DFT results

Compound & Symmetry & Case & Theory & Calculated band gap [eV] & measured \\
\hline
MgHg2Zn2Te5 & C2221 & - & r2SCAN meta-GGA & 0.8 & - \\
tetragonal Cd₄OS₃ & I-42m & - & r²SCAN+rVV10 & 0.9 & - \\
tetragonal Zn₂La₃ (001) & I4/mmm & 9.5 Å film & DFT-LDA & 0.0 & - \\
EuOBr & P4/nmm & - & HSE06 hybrid DFT & 2.3 & - \\
CrB-type YSi & Cmcm & -1.5% biaxial strain in the (100) plane & HSE06 hybrid DFT & 0.0 & unstrained YSi (Cmcm): band gap = 0 eV (metallic, no gap) \\
rhombohedral Al₅N₂P₂Sb & R3m & - & DFT (PBEsol) & 0.0 & - \\
tetragonal RhCo₃Fe₃Mn & P4/mbm & - & r2SCAN meta-GGA & 0.0 & - \\
monoclinic ScYLa₂S₄ & P2/m & - & HSE06 hybrid DFT & 0.0 & - \\
rhombohedral Fe₈ThY₃ & R3m & - & r2SCAN meta-GGA & 0.0 & - \\
rhombohedral Cd₄MgS₃Se₂ (11-20) & R3m & 4.2 Å film & HISS & 3.5 & - \\
orthorhombic NpCePO & Cmc2₁ & - & HSE06 hybrid DFT & 0.0 & - \\
monoclinic LaAs₂ (001) & P2₁/c & 20.3 Å film & HSE06 hybrid DFT & 0.6 & - \\
triclinic C₃₆H₄₂O₂ & P-1 & - & HSE06 hybrid DFT & 2.6 & - \\
hexagonal Ca₃IrC₃N₃ & P6₃/m & - & r2SCAN meta-GGA & 0.9 & - \\
hexagonal Ir₂Ba & P6/mmm & - & r2SCAN meta-GGA & 0.0 & - \\
B20 MnGe & - & at 15 GPa & DFT-LDA & 0.0 & MnGe (P213) at ambient pressure: band gap = 0 eV (a metal, no gap) \\